DFT results

Within PET-MAD-S 1.6 (machine-learned potential), Nb₂TaN₃ in R32, #155 is found to have a formation energy of -1.4 eV per atom. Within r²SCAN+D4, B₂S₂O₉ in C2, #5 is found to have an exfoliation energy of 12.5 meV/Å² and an exfoliation energy without the dispersion term of 2.3 meV/Å². Within HSE06 with spin-orbit coupling, Sb₂TeSe₂ in P3m1, #156 is found to have a Rashba coefficient of the valence edge in HSE06 of 1.31 eV Å, an overall share of the conduction edge's spins on one axis in HSE06 of 50 %, an excess of the least direct gap over the band gap with spin-orbit coupling in HSE06 of 0.00 eV, an overall share of the valence edge's spins on one axis in HSE06 of 50 % and a valley splitting of the valence edge in HSE06 of 0.000 meV. Within PBE force theorem, mean field, Fe₂CuLiSe₄ in Pc, #7 (transition: Curie) is found to have a mean-field Curie temperature by the force theorem of 1499 K. Re₂Mg₃B₁₀ in Cmmm, #65 was studied in DFT (PBE), where its density equals 6.87 g/cm³, its cohesive energy equals 5.67 eV/atom and its states at Fermi level equals 0.24 per eV per atom. Within PET-MAD-S 1.6 (machine-learned potential), AgCuSi in P63/mmc is found to have a lowest optical phonon at the zone centre (negative if imaginary) of -111.9 cm⁻¹. Within DFT (PBE), Heusler AlNbNi₂ is found to have a bulk modulus of 183 GPa. ZnCrSbTe in R3m, #160 was studied in r2SCAN meta-GGA (remark: the magnetic order is undecided), where its largest atomic moment equals 3.29 μB, its magnetisation equals 0.35 T, its size of the spin polarisation at Fermi level equals 35 % and its lead of parallel spins over the best other order equals 1.2 meV per magnetic atom. In experiments on SrO (Fm-3m), the band gap is 6.0 eV. Within HSE06 hybrid DFT, rock-salt SrO in Fm3̄m, #225 is found to have a computed band gap of 4.9 eV. Within PBEsol+DMFT at 1200 K with a fixed double counting, L12 Ni₃Mn (double counting: fixed, kelvin: 1200) is found to have a magnetic ions' share of the states at the poorer edge of the gap by DMFT, taken as 0 if there is no gap or a wide band sets it of 0.0 %. Within DFT-LDA, Ir3Rh in P-6m2 is found to have a density of states within about 0.2 eV of the Fermi level of 1.294 states/eV per atom. SrCuP in P63/mmc was studied in PET-OMAD-S (machine-learned potential), where its bulk modulus equals 68 GPa. Within r²SCAN+U+rVV10, NiInCl3 in Pnma is found to have a formation energy of -1.0 eV per atom. HgBiS₂Cl in P2₁/m, #11 was studied in DFT-LDA, where its density equals 6.82 g/cm³. TaHfC₂ in P4/nmm, #129 was studied in PET-OMAD-S (machine-learned potential), where its elastic constant C44 equals 129.3 GPa, its Poisson's ratio (Hill average) equals 0.239, its longitudinal speed of sound in a polycrystal equals 5.969 km/s, its transverse speed of sound in a polycrystal equals 3.497 km/s and its elastic Debye temperature equals 511.1 K. Within r2SCAN meta-GGA, BiIn₆Sr in P4/mmm, #123 is found to have a net magnetic moment of 0.0 μB per atom. As measured, GaLiTe2 (chalcopyrite, I-42d) at ambient pressure has a band gap of 2.41 eV (single crystal, 298 K). chalcopyrite GaLiTe₂ (at 1 GPa) was studied in optB88-vdW, where its computed band gap equals 1.8 eV. Ti₂ZrHfN₄ in I4̄m2, #119 was studied in PET-MAD-S 1.6 (machine-learned potential), where its lowest optical phonon at the zone centre (negative if imaginary) equals 154.8 cm⁻¹. TiRhIrAl in P4mm was studied in DFT (PBEsol), where its volume equals 14 Å³ per atom. Al₃P₂Sb in I4̄m2, #119 (+1.6% biaxial strain in the (001) plane) was studied in PET-OMat-S+D3(BJ) (machine-learned potential), where its energy relative to the unstrained cell equals 3.364 meV/atom and its mean in-plane stress, positive in tension equals 1.403 GPa. Within an optimally tuned hybrid (PBE-based, with a spin-orbit correction), RbPF6 in Pa-3 is found to have a computed excess of the least direct gap over the band gap, by the optimally tuned hybrid of 0.03 eV. Within r²SCAN+rVV10, xenotime-type LuAsO₄ is found to have a computed band gap of 4.3 eV. AcPb₂KO₆ in Pmn2₁, #31 was studied in r2SCAN meta-GGA, where its density equals 8.45 g/cm³ and its cohesive energy equals 4.52 eV/atom. Experimentally, Mg2CaAs2 (P-3m1) has a volume of 23.26 Å³/atom (diffraction). Mg₂CaAs₂ in P3̄m1, #164 was studied in r²SCAN+rVV10, where its volume equals 23 Å³ per atom. Within r²SCAN+rVV10, Lu2BiCl2 in P-3m1 is found to have a volume of 27 Å³ per atom. Cd₂SrAs₂ in P3̄m1, #164 was studied in r²SCAN+rVV10, where its density equals 6.04 g/cm³ and its cohesive energy equals 2.93 eV/atom. InAg₂Li₄ in C2/m, #12 was studied in r²SCAN+rVV10, where its density equals 5.00 g/cm³, its energy above competing phases equals 27 meV/atom, its cohesive energy equals 2.41 eV/atom and its states at Fermi level equals 0.35 per eV per atom. Experiment gives Mo (Im-3m) at ambient pressure a Poisson's ratio of 0.32, a longitudinal speed of sound of 6.29 km/s (293 K), a transverse speed of sound of 3350 m/s (298 K) and a Debye temperature of 450 K (compiled low-temperature limit). Experiment gives Mo (bcc, Im-3m) at ambient pressure a C44 of 109.2 GPa (298 K). Mo in Im3̄m, #229 (at 5 GPa) was studied in DFT (PBE), where its elastic constant C44 equals 106.4 GPa, its Poisson's ratio (Hill average) equals 0.308, its longitudinal speed of sound in a polycrystal equals 6.601 km/s, its transverse speed of sound in a polycrystal equals 3.475 km/s and its elastic Debye temperature equals 463.9 K. Within DFT (PBEsol), ordered AlP₀.₂₅As₀.₇₅ in R3m, #160 is found to have a hole mass (harmonic mean over directions) of 0.264 m_e. NiSbS in P213 was studied in r²SCAN+rVV10, where its formation energy equals -0.4 eV per atom. Within PBE+D3(BJ), MoWS₂Te₂ in P3m1, #156 is found to have a lattice constant a of 3.315 Å and a lattice constant c of 12.93 Å. Within r2SCAN meta-GGA, YNi4Ge2 in P42/mnm is found to have a formation energy of -0.5 eV per atom.